Within r²SCAN+U+rVV10, Mn₃PtO₈ in R3̄m (T/K = 600) is found to have a 100 × F_cubic/F_harmonic at classical thermal displacements of 19, a % of heat-carrying phonon scattering from 4ph processes of 6 and a percentage contribution of tunneling to thermal conductivity of 2.
Within B3LYP, orthorhombic dicobalt silicide is found to have a Co spin magnetic moment ms of 1.45 μB.
Within r²SCAN with HSE06 band edges, Ge-site Al in Be₂Ge₂AsP₃ in C2 (growth conditions giving the lowest defect formation energy) is found to have a formation energy at the VBM for charge state 0 of 0.81 eV and a formation energy at the VBM for charge state -1 of 0.85 eV.
The (101̄2) face of EuMn₂As₂ in P3̄m1 (outermost layer Mn, subsurface As, As, Mn and Eu and, on the other side, outermost layer Eu, subsurface Mn) was studied in r²SCAN, where its averaged surface energy E_surf equals 0.97 J m⁻² and its mean surface stress (fxx + fyy)/2 (tension positive) equals 0.4 N/m.
Within r²SCAN, GdVO2(SeO3)2 in P21/m is found to have an E_form of -2.0 eV/atom.
amorphous Se-As-Ge (38 at.% As and 13 at.% Ge, balance Se) was studied in r²SCAN+rVV10 (remark: a learned potential made the glass), where its volumetric mass density equals 4.42 g/cm³.
SiGe in Imm2 ((001)-plane biaxial strain: -1.6%) was studied in Tersoff (force field), where its softest optical mode frequency at q = 0 (negative if unstable) equals 185.5 cm^-1.
Ca5Sb2 in C2/c was studied in r²SCAN+rVV10, where its electric field gradient Vzz at Sb equals 6.74 ×10²¹ V/m², its EFG asymmetry (Sb) equals 0.72, its unsigned quadrupole coupling constant (QCC) of Sb equals 88.5 MHz and its max. NQR freq. (Sb) equals 24.5 MHz.
Within r²SCAN, Ag5Al2 in P-1 is found to have an absorptive part ε2 of the interband dielectric function averaged from 800 to 2500 nm of 27.
Within r²SCAN, PdO₂ (palladium dioxide) in Pnnm is found to have an ε_inf of 21.0, an ionic permittivity of 1.90, an optical index n of 4.59, a Δn of 0.112, a sub-bandgap reflectance of 0.412 and an electronic dipole polarizability of 6.51 Å³ per formula unit.
Within r²SCANh, Zn₈O₂(BO₃)₃(OH)₃ in R32 is found to have a magnetic moment of 0.0 μB per atom.
C10H9N3O4 in P-1 was studied in r²SCAN+rVV10 shifted to the HSE06 gap, where its refractive index n (λ → ∞) equals 1.81, its ε_inf equals 3.28, its refractive index at 589 nm equals 1.87, its long-wavelength birefringence equals 0.408, its birefringence value (Δn) at λ = 589 nm equals 0.485 and its νd equals 16.
Mn₃RhN antiperovskite was studied in r²SCAN, where its C* (CIE L*C*h) equals 0.0, its lightness index L* equals 77, its CIE a* equals 0.00, its b* value equals 0.0, its smallest eigenvalue of the plasma frequency tensor equals 3.34 eV and its principal plasma energy ratio ħω_p,mid/ħω_p,max equals 1.
Within r²SCAN+rVV10 with HSE06 band edges, cubic CdS(110) on a GaSb(110) substrate is found to have an Ev(CdS) - Ev(GaSb) of -1.93 eV and an Ec(CdS) - Ec(GaSb) of -0.43 eV.
portlandite (calcium hydroxide) was studied in r²SCAN+rVV10, where its average QTAIM charge of Ca equals 1.62 e, its average QTAIM charge of O equals -1.37 e and its average QTAIM charge of H equals 0.56 e.
Within r²SCAN+rVV10, C₁₃H₁₃FN₂OS in P1̄ is found to have a pressure coefficient of the band gap dE_g/dP of -155 meV/GPa, a theoretical V(dE_g/dV) of 1.56 eV, a theoretical derivative of the smallest direct gap with respect to ln V of 1.28 eV and a B of 10.1 GPa.
Cs2LiCrI6 in P-3m1 was studied in r²SCAN+U+rVV10, where its unsigned quadrupole coupling constant (QCC) of Li equals 0.016 MHz, its max. NQR freq. (Li) equals 0.008 MHz, its electric field gradient Vzz at Cr equals 0.048 ×10²¹ V/m², its EFG asymmetry (Cr) equals 0.57, its unsigned quadrupole coupling constant (QCC) of Cr equals 0.173 MHz and its max. NQR freq. (Cr) equals 0.091 MHz.
La₃BeTiTe₃S₄ in P6₃ was studied in r²SCAN with independent particles and HSE06's gap, where its polarization-dependent absorption edge shift equals 0.01 eV, its IPA optical dielectric constant equals 7.95, its photovoltaic efficiency limit for an absorber thickness of 30 nm equals 8.2 % and its abs. coeff. (589 nm) equals 1.84 per μm.
orthorhombic copper germanate was studied in r²SCAN+U, where its magnetic moment equals 0.0 μB per atom.
SrTiO2 in C2/m was studied in r²SCAN+U, where its maximum local moment m_max equals 1.65 μB, its volume magnetization μ0M equals 0.02 T, its magnitude of the spin polarisation P at the Fermi energy equals 17 % and its energy advantage of parallel spin alignment over the best alternative arrangement equals -111 meV per magnetic atom.
CO₂ (carbon dioxide) in Cmce (4 GPa) was studied in HSE06+D3(BJ), where its theoretical band gap equals 8.5 eV.
AlGeP in P3m1 was studied in HSE, where its theoretical smallest valence-to-conduction band gap at the same k-point equals 1.860 eV and its hole eff. mass (directional harmonic avg.) equals 0.196 m0.
Within r²SCAN+SOC, electrons in Mg3HgS4 in Pmn21 is found to have a maximum S²σ/τ at 300 K of 2.2 ×10¹⁰ W/(m K² s), a maximum S²σ/τ at 600 K of 5.9 ×10¹⁰ W/(m K² s) and a maximum S²σ/τ at 900 K of 10 ×10¹⁰ W/(m K² s).
In experiments on NbN0.75 (alloy, γ, I4/mmm), the density is 8.32 g/cm³ (pycnometric). tetragonal Nb₄N₃ was studied in r²SCAN, where its shear elastic modulus equals 156 GPa, its Young's modulus E equals 398 GPa, its ν equals 0.28, its crystal density equals 8.25 g/cm³, its B equals 301 GPa and its universal anisotropic index equals 0.80.
A dilute P solute in Co6Si2B in P-62m was studied in r²SCAN, where its ΔH_sol(P) equals -0.92 eV, its solution energy of P referenced to its chemical potential at saturation equals 0.45 eV and its volume change per P solute atom equals -1.2 Å³.
The scandium 2p3/2 core state in ScZnIn₂ in P4/mmm was studied in HSE, where its Fermi-level-referenced binding energy (BE) equals 398.19 eV.
Mn₆GaAl in P4/mmm was studied in r²SCAN, where its DOS(EF) equals 0.67 per eV per atom.
In the lab, unstrained BaTiO3 (P4mm) shows a thermal conductivity of 5.5 W/(m K) (in the basal plane, 300 K, steady state). Within GGA-PBEsol, rhombohedral barium titanate (uniaxial [112̄0] strain of +1%) is found to have a softest optical mode frequency at q = 0 (negative if unstable) of 81.47 cm^-1 and a κL perpendicular to c at 300 K of 5.367 W/m·K.
Within r²SCAN, the (01-11) surface of HfZnP2 in P3m1 is found to have a surface energy per unit area of 0.7 J m⁻².
Within r²SCAN, VFe4Pd15 in P4/mmm is found to have a V 3d electron count per atom (filled states) of 3.6, a mean energy of the filled vanadium 3d states measured from the Fermi level of -1.88 eV, a Fe 3d electron count per atom (filled states) of 6.3, a mean energy of the filled iron 3d states measured from the Fermi level of -4.13 eV, a Pd 4d electron count per atom (filled states) of 9.3 and a mean energy of the filled palladium 4d states measured from the Fermi level of -2.99 eV.
Within r²SCAN+rVV10, Ag₂S₃ in Fdd2 is found to have an E_form of 0.0 eV/atom.
Within r²SCAN+SOC, Nb₂V₃Mn in P6₃/mmc is found to have a magnetocrystalline anisotropy K of -0.80 MJ/m³ and an E_MAE of -0.44 meV per magnetic atom.